Calculated properties

IrCuCa2O6 in P-1, #2 by r2SCAN meta-GGA → bulk over shear modulus 2.63, longitudinal sound speed 5.44 km/s, transverse sound speed 2.73 km/s, mean sound speed 3.06 km/s, Debye temperature 403 K, minimum lattice thermal conductivity 1.2 W/(m K)
Ti3HfN in Pmn2_1, #31 by r2SCAN meta-GGA → density 7.18 g/cm³, energy above competing phases 54 meV/atom, cohesive energy 5.89 eV/atom, states at Fermi level 0.59 per eV per atom
TaZrFeO6 in P4_2nm, #102 by HSE06 hybrid DFT → calculated band gap 3.6 eV
CaGe2VO7 in C2, #5 by r²SCAN+U → mean Bader charge (Ca) 1.63 e, mean Bader charge (Ge) 2.49 e, mean Bader charge (V) 2.29 e, mean Bader charge (O) -1.27 e
MgAg5Zn2 in I4/mcm, neutral Ag-on-Mg antisite, 32-atom cell by r²SCAN-L → density of states within about 0.4 eV of the Fermi level 0.272 states/eV per atom
Y2SbTe in R-3m, #166 by MS-B86bl → density of states within about 0.4 eV of the Fermi level 0.385 states/eV per atom
Fe3Ni4Ir in C2/m by r2SCAN meta-GGA → plasma frequency 4.82 eV, rms Fermi velocity 4.46 ×10⁵ m/s, resistivity times mean free path 11.3 ×10⁻¹⁶ Ω m², lowest plasma frequency 4.70 eV, highest plasma frequency 4.94 eV, resistivity times mean free path along best axis 10.4 ×10⁻¹⁶ Ω m²
SrCrSi4O10 in P4/ncc by r²SCAN+U → formation energy -3.0 eV per atom
Sn4SbTe5 in I4/m by r²SCAN+rVV10 → band centre from the Fermi level (filled shells, Sb 5p) -3.70 eV, electrons per atom (filled shells, Te 5s) 1.8, band centre from the Fermi level (filled shells, Te 5s) -12.03 eV, electrons per atom (filled shells, Te 5p) 4.2, band centre from the Fermi level (filled shells, Te 5p) -3.61 eV
InCuRu in P4/nmm, #129 by HSE06 hybrid DFT → lowest optical phonon at the zone centre (negative if imaginary) 69.52 cm⁻¹
IrNiFeTi in Pmmm, #47 by r2SCAN meta-GGA → plasma frequency 4.62 eV, rms Fermi velocity 4.42 ×10⁵ m/s, resistivity times mean free path 11.2 ×10⁻¹⁶ Ω m², lowest plasma frequency 4.28 eV, highest plasma frequency 4.94 eV, resistivity times mean free path along best axis 10.1 ×10⁻¹⁶ Ω m²
BiZnCoLa2 in P4/mmm, #123, neutral interstitial H, 30-atom supercell by optPBE-vdW → density of states within about 0.4 eV of the Fermi level 0.385 states/eV per atom
NbCu2KSe4 in Ama2, #40 by r²SCAN+rVV10 → band centre from the valence band top (filled shells, Se 4p) -2.90 eV
Mo2Cs3I9 in P6_3/mmc, #194 by r²SCAN+U+rVV10 and HSE06 → highest polar longitudinal frequency 207 cm-1
Zn3GeF8 in Cm, #8 by r2SCAN meta-GGA (remark: has imaginary modes; without LO-TO splitting) → highest zone-center phonon 579 cm⁻¹
RuZrSc2 in P4/mmm, #123 by r2SCAN meta-GGA → largest atomic moment 0.36 μB, magnetisation 0.00 T, size of the spin polarisation at Fermi level 0.00 %, lead of parallel spins over the best other order -5.3 meV per magnetic atom
AgBO2 in C2/c by r²SCAN+rVV10 shifted to the HSE06 gap → refractive index at 589 nm (nearly perpendicular to the bc plane) 1.88, refractive index at 589 nm (along b) 1.90, refractive index at 589 nm (at 8° from c) 1.93
AuPt5Sc2 in Pbam, #55 by r2SCAN meta-GGA → reflectance (450 nm) 68 %, reflectance (550 nm) 64 %, reflectance (633 nm) 61 %, reflectance (650 nm) 59 %
hexagonal-diamond Ge, uniaxial strain ∥ [1-100]: -1% by rSCAN → volume 23 Å³ per atom; vs experiment: unstrained Ge (Fd-3m): volume = 22.64 Å³/atom (298 K, diffraction)
ZnNa6Si2 in C2/m, #12 by r2SCAN meta-GGA → mean Bader basin volume (Na) 11.9 Å³, mean Bader basin volume (Zn) 32.2 Å³, mean Bader basin volume (Si) 57.7 Å³
NaNpSn2I8 in P2/m by r²SCAN+U → energy above hull 34 meV/atom, density 4.84 g/cm³
C9H13NO3 in P-1 by r²SCAN+rVV10 → mean Bader charge (C) 0.43 e, mean Bader charge (H) 0.09 e, mean Bader charge (O) -1.25 e, mean Bader charge (N) -1.30 e
Ba2Cd2O2SeTe in P3m1, on the lattice of Ba2Zn2O2SeTe by DFT (PBEsol) → lowest optical phonon at the zone centre (negative if imaginary) 45.88 cm⁻¹
(10-10)-oriented AgGdGe surface in P-62m, #189, terminated by AgGdGe over Ag by r2SCAN meta-GGA → work function 3.5 eV